Computed values

When cubic BaMoSe₃ in Pm3̄m is calculated with PBEsol+DMFT, the electronic specific-heat coefficient γ is 10.900 mJ/(mol K²).
Experiment gives PdTe (P63/mmc) a Sommerfeld coefficient of 6.3 mJ/(mol K²) (below 10 K, from the heat capacity, on a polycrystal). When orthorhombic palladium monotelluride (PdTe) in Cmcm is calculated with PBEsol+DMFT, the electronic specific-heat coefficient γ is 1.950 mJ/(mol K²).
We ran PBEsol+DMFT on Ru3Si in Fm-3m and found that its electronic specific-heat coefficient γ is 30.856 mJ/(mol K²).
When trigonal Sn₃TiS₇Te in P3m1 is calculated with PBEsol+DMFT, the electronic specific-heat coefficient γ is 2.94 mJ/(mol K²).
When tetragonal ZrNi₂Si₂ in I4/mmm (biaxial ε∥ = -2.25%, (110) plane) is calculated with PBEsol+DMFT, the electronic specific-heat coefficient γ is 6.080 mJ/(mol K²).
We ran PBEsol+DMFT on trigonal VMo₃Se₆Te₂ in P3m1 and found that its electronic specific-heat coefficient γ is 20.59 mJ/(mol K²).
We ran PBEsol+DMFT on triclinic PtCu₄Ni₂ in P1̄ and found that its electronic specific-heat coefficient γ is 18.347 mJ/(mol K²).
When CoNi3 in P-6m2 is calculated with PBEsol+DMFT, the electronic specific-heat coefficient γ is 70.48 mJ/(mol K²).
When AgNiI4 in C2 (+4.5% shear strain between [010] and [100]) is calculated with PBEsol+DMFT, the electronic specific-heat coefficient γ is 24.534 mJ/(mol K²).
We ran PBEsol+DMFT on PtCoSi2 in P21 and found that its electronic specific-heat coefficient γ is 4.256 mJ/(mol K²).
When orthorhombic VCoGe in Pnma is calculated with PBEsol+DMFT, the electronic specific-heat coefficient γ is 4.095 mJ/(mol K²).
In experiments on TiSi2 (Fddd), the Sommerfeld coefficient is 3.36 mJ/(mol K²) (from 1.6 to 22 K, from the heat capacity, on a single crystal). When C49-titanium disilicide (TiSi2) is calculated with PBEsol+DMFT, the electronic specific-heat coefficient γ is 1.800 mJ/(mol K²).